Calculated properties

When Ce7Ni3 (P63mc) is calculated with revPBE+D3 (remark: it relaxed far from the starting structure), the elastic constant C33 is 95.3 GPa, the elastic constant C44 is 17.4 GPa and the elastic constant C66 is 14.6 GPa. When Mg4IrPdGe2 (P-6m2, no. 187) is calculated with hybrid DFT (HSE06), the elastic constant C33 is 149.4 GPa, the elastic constant C44 is 55.27 GPa and the Poisson's ratio (Voigt–Reuss–Hill average) is 0.248. We ran hybrid DFT (HSE06) on ZrNbC2 (P-3m1, no. 164) and found that its elastic constant C33 is 541.0 GPa, its elastic constant C44 is 229.1 GPa, its Poisson's ratio (Voigt–Reuss–Hill average) is 0.197, its polycrystalline longitudinal elastic wave velocity vl is 8.851 km s⁻¹, its transverse elastic wave velocity in the polycrystal is 5.440 km s⁻¹ and its Debye temperature from elastic wave velocities is 782.7 K. We ran PBE0 on thenardite-type cadmium orthosilicate and found that its elastic constant C33 is 287 GPa, its elastic constant C44 is 25.3 GPa and its elastic constant C66 is 40.8 GPa. We ran hybrid DFT (HSE06) on LaNiRuGe2 (F222) and found that its elastic constant C33 is 161.6 GPa, its elastic constant C44 is 91.58 GPa, its Poisson's ratio (Voigt–Reuss–Hill average) is 0.238, its polycrystalline longitudinal elastic wave velocity vl is 5.269 km s⁻¹, its transverse elastic wave velocity in the polycrystal is 3.090 km s⁻¹ and its Debye temperature from elastic wave velocities is 390.0 K. We ran B3LYP on C11b molybdenum disilicide and found that its elastic constant C33 is 480 GPa, its elastic constant C44 is 190 GPa and its elastic constant C66 is 177 GPa. In experiments on it, the C33 is 514.5 GPa, the C44 is 207 GPa (C11b, single crystal, 0 K values) and the C66 is 200 GPa (C11b, single crystal, 0 K values). When Y2ZrN3 (P-3m1, no. 164) is calculated with DFT-PBEsol, the elastic constant C33 is 391.6 GPa, the elastic constant C44 is 156.6 GPa, the Poisson's ratio (Voigt–Reuss–Hill average) is 0.208, the polycrystalline longitudinal elastic wave velocity vl is 7.857 km s⁻¹, the transverse elastic wave velocity in the polycrystal is 4.771 km s⁻¹ and the Debye temperature from elastic wave velocities is 662.6 K. When VIrCo (P63/mmc, no. 194) is calculated with hybrid DFT (HSE06), the elastic constant C33 is 599.0 GPa, the elastic constant C44 is 156.6 GPa, the Poisson's ratio (Voigt–Reuss–Hill average) is 0.272, the polycrystalline longitudinal elastic wave velocity vl is 6.302 km s⁻¹, the transverse elastic wave velocity in the polycrystal is 3.528 km s⁻¹ and the Debye temperature from elastic wave velocities is 509.6 K.